First-principles data

ZnMn4Ta in F-43m, No. 216 / r2SCAN / energy above hull 152 meV/atom / cohesive energy 3.66 eV/atom / states at Fermi level 0.53 per eV per atom / unenhanced Sommerfeld coefficient 7.50 mJ/(mol K²) / density 9.67 g/cm³ / formation energy with spin-orbit coupling 0.061 eV/atom
PdMoHf2 in P4/mmm, No. 123 / r2SCAN / energy above hull 0.0 meV/atom / cohesive energy 6.07 eV/atom / states at Fermi level 0.61 per eV per atom / unenhanced Sommerfeld coefficient 5.76 mJ/(mol K²) / density 12.86 g/cm³ / formation energy with spin-orbit coupling -0.457 eV/atom
CaIn2Bi in P4/mmm / r2SCAN+rVV10 / energy above hull 38 meV/atom / cohesive energy 2.97 eV/atom / states at Fermi level 0.38 per eV per atom / unenhanced Sommerfeld coefficient 3.60 mJ/(mol K²) / density 7.24 g/cm³ / formation energy with spin-orbit coupling -0.457 eV/atom
Ba2Ca2Mg in I4/mmm / r2SCAN / energy above hull 32 meV/atom / cohesive energy 2.00 eV/atom / states at Fermi level 0.83 per eV per atom / unenhanced Sommerfeld coefficient 9.75 mJ/(mol K²) / density 2.66 g/cm³
ScZn3AgSe5 in P3m1, No. 156 / PET-MAD, harmonic, on a structure that the potential relaxed and DFT didn't / ratio of the lowest phonon gap's upper edge to its lower (1 if there is no gap) by a learned potential 1 / zero-point energy by a learned potential 26.8 meV per atom / vibrational entropy at 298 K by a learned potential 384 J/(mol K)
Zr5Mg3 in Cmmm, No. 65 / r2SCAN / energy above hull 88 meV/atom / cohesive energy 4.13 eV/atom / states at Fermi level 1.05 per eV per atom / unenhanced Sommerfeld coefficient 19.68 mJ/(mol K²) / density 4.90 g/cm³
Ir2TiY in Fm-3m, No. 225 / r2SCAN / energy above hull 290 meV/atom / cohesive energy 6.45 eV/atom / states at Fermi level 0.81 per eV per atom / unenhanced Sommerfeld coefficient 7.60 mJ/(mol K²) / density 12.44 g/cm³ / formation energy with spin-orbit coupling -0.666 eV/atom
double perovskite PtNiLa2O6 / r2SCAN+U / vibrational entropy (50 K) 17 J/(mol K) / vibrational entropy (100 K) 60 J/(mol K) / vibrational entropy (200 K) 150 J/(mol K) / vibrational entropy (298 K) 224 J/(mol K) / vibrational entropy (600 K) 379 J/(mol K) / vibrational entropy (1000 K) 501 J/(mol K)
CuAsSe in Pbcn, No. 60 / r2SCAN / isochoric heat capacity (50 K) 25.2 J/(mol K) / isochoric heat capacity (100 K) 50.1 J/(mol K) / isochoric heat capacity (200 K) 66.9 J/(mol K) / isochoric heat capacity (298 K) 71.1 J/(mol K) / isochoric heat capacity (600 K) 73.8 J/(mol K) / isochoric heat capacity (1000 K) 74.4 J/(mol K)
BiSnPd2 in Pbcm, No. 57 / r2SCAN / energy above hull 18 meV/atom / cohesive energy 3.82 eV/atom / states at Fermi level 0.47 per eV per atom / unenhanced Sommerfeld coefficient 4.40 mJ/(mol K²) / density 10.51 g/cm³ / formation energy with spin-orbit coupling -0.355 eV/atom
Al4Sc2Ba6O15 in Cc, No. 9 / a learned potential, harmonic, on a structure that the potential relaxed and DFT didn't / ratio of the lowest phonon gap's upper edge to its lower (1 if there is no gap) by a learned potential 1.12 / zero-point energy by a learned potential 62.7 meV per atom / vibrational entropy at 298 K by a learned potential 594 J/(mol K)
TaNdNaKO5 in P4/nmm, No. 129 / r2SCAN / isochoric heat capacity (50 K) 40.5 J/(mol K) / isochoric heat capacity (100 K) 92.7 J/(mol K) / isochoric heat capacity (200 K) 153.0 J/(mol K) / isochoric heat capacity (298 K) 181.8 J/(mol K) / isochoric heat capacity (600 K) 211.5 J/(mol K) / isochoric heat capacity (1000 K) 219.6 J/(mol K)
MoScSr2O6 in P21/c, No. 14 / r2SCAN+U / isochoric heat capacity (50 K) 36 J/(mol K) / isochoric heat capacity (100 K) 93 J/(mol K) / isochoric heat capacity (200 K) 166 J/(mol K) / isochoric heat capacity (298 K) 201 J/(mol K) / isochoric heat capacity (600 K) 235 J/(mol K) / isochoric heat capacity (1000 K) 244 J/(mol K)
FeNiAs in Pm / r2SCAN / energy above hull 73 meV/atom / states at Fermi level 0.29 per eV per atom / unenhanced Sommerfeld coefficient 2.04 mJ/(mol K²) / density 8.16 g/cm³
NiInC in Pm / PET-MAD, harmonic, at constant volume, on a structure that the potential relaxed and DFT didn't / harmonic heat capacity at 298 K by a learned potential 55.8 J/(mol K)
NdNiAl in P-62m / r2SCAN / energy above hull 7 meV/atom / states at Fermi level 0.71 per eV per atom / unenhanced Sommerfeld coefficient 5.04 mJ/(mol K²) / density 6.61 g/cm³
Al3CoNb3Si2 in P-62m, No. 189 / r2SCAN / energy above hull 82 meV/atom / cohesive energy 5.42 eV/atom / states at Fermi level 0.38 per eV per atom / unenhanced Sommerfeld coefficient 7.92 mJ/(mol K²) / density 6.00 g/cm³
Co2AsTe2 in P63/mmc / PBEsol+DMFT / electronic heat capacity coefficient γ 7.085 mJ/(mol K²)
damiaoite (In2Pt) / PET-OMAD-S (machine-learned potential) / mean linear thermal expansion coefficient at 300 K 12.41 10⁻⁶/K / mean Grüneisen parameter at 300 K 1.962 / heat capacity at constant pressure at 300 K 74.55 J/(mol K) / entropy at 298.15 K 129.66 J/(mol K)
Ir3V in Pm-3m, No. 221 / PBEsol / lowest optical phonon at the zone centre (negative if imaginary) 124.2 cm⁻¹ / mean linear thermal expansion coefficient at 300 K 6.598 10⁻⁶/K / mean Grüneisen parameter at 300 K 2.426 / heat capacity at constant pressure at 300 K 97.40 J/(mol K) / entropy at 298.15 K 130.48 J/(mol K)
MnSrAsO6 in P312, No. 149 / r2SCAN+U / energy above hull 107 meV/atom / states at Fermi level 0.20 per eV per atom / unenhanced Sommerfeld coefficient 4.23 mJ/(mol K²) / density 4.59 g/cm³
GaPd4Mg5 in P4/mmm, No. 123 / r2SCAN / energy above hull 35 meV/atom / cohesive energy 3.39 eV/atom / states at Fermi level 0.31 per eV per atom / unenhanced Sommerfeld coefficient 7.4 mJ/(mol K²) / density 6.33 g/cm³
W3VCN3 in P3m1, No. 156 / PBEsol+DMFT / electronic heat capacity coefficient γ 8.352 mJ/(mol K²)
Mn3Si4O12 in P-1 / harmonic phonons (r2SCAN+U+rVV10, with PBEsol+U's Born charges) / ratio of the lowest phonon gap's upper edge to its lower (1 if there is no gap) by r2SCAN+U 1.03 / zero-point energy by r2SCAN+U 91.2 meV per atom / vibrational entropy at 298 K by r2SCAN+U 277 J/(mol K) / harmonic heat capacity at 298 K by r2SCAN+U 308 J/(mol K)
Ag9Ni4La11 in Cmmm, No. 65 / r2SCAN / energy above hull 10 meV/atom / cohesive energy 3.93 eV/atom / states at Fermi level 0.85 per eV per atom / unenhanced Sommerfeld coefficient 48.2 mJ/(mol K²) / density 7.57 g/cm³
Ru5Mg4P2 in Pbam, No. 55 / r2SCAN / energy above hull 31 meV/atom / cohesive energy 4.49 eV/atom / states at Fermi level 0.49 per eV per atom / unenhanced Sommerfeld coefficient 12.6 mJ/(mol K²) / density 6.74 g/cm³
Mg3Ga12Sn in P4/mmm / r2SCAN / energy above hull 116 meV/atom / cohesive energy 2.63 eV/atom / states at Fermi level 0.35 per eV per atom / unenhanced Sommerfeld coefficient 13.1 mJ/(mol K²) / density 5.76 g/cm³ / formation energy with spin-orbit coupling 0.027 eV/atom
In3Rh4Sc in R-3m, No. 166, +4.5% shear, axes [1-100] and [0001] / PBEsol+DMFT / electronic heat capacity coefficient γ 11.184 mJ/(mol K²)
Ga3Ti2 in P4/m, No. 83 / r2SCAN / isochoric heat capacity (50 K) 25.0 J/(mol K) / isochoric heat capacity (100 K) 71.0 J/(mol K) / isochoric heat capacity (200 K) 106.0 J/(mol K) / isochoric heat capacity (298 K) 115.5 J/(mol K) / isochoric heat capacity (600 K) 122.5 J/(mol K) / isochoric heat capacity (1000 K) 124.0 J/(mol K)
HfNbN in P3m1 / r2SCAN / energy above hull 78 meV/atom / cohesive energy 7.06 eV/atom / states at Fermi level 0.22 per eV per atom / unenhanced Sommerfeld coefficient 1.53 mJ/(mol K²) / density 10.92 g/cm³ / formation energy with spin-orbit coupling -1.204 eV/atom
CaMoO4 in I41/amd / PET-OMAD-S (machine-learned potential) / mean linear thermal expansion coefficient at 300 K 8.946 10⁻⁶/K / mean Grüneisen parameter at 300 K 0.934 / heat capacity at constant pressure at 300 K 115.86 J/(mol K) / entropy at 298.15 K 136.98 J/(mol K) [lab value: CaMoO4 (I41/a): Grüneisen parameter 0.884 (293 K, Hill average from single-crystal elastic constants), heat capacity 117.04 J/(mol K) (298 K), standard entropy 122.6 J/(mol K) (298.15 K, evaluated compilation); CaMoO4 (scheelite, I41/a): linear thermal expansion coefficient 15.9 10⁻⁶/K (polycrystal, 298 to 1123 K, dilatometry)]
Nb3S4 in C2/m / r2SCAN / energy above hull 52 meV/atom / cohesive energy 5.70 eV/atom / states at Fermi level 0.16 per eV per atom / unenhanced Sommerfeld coefficient 2.73 mJ/(mol K²) / density 5.36 g/cm³ [lab value: Nb3S4 (P63/m): Sommerfeld coefficient 13.58 mJ/(mol K²)]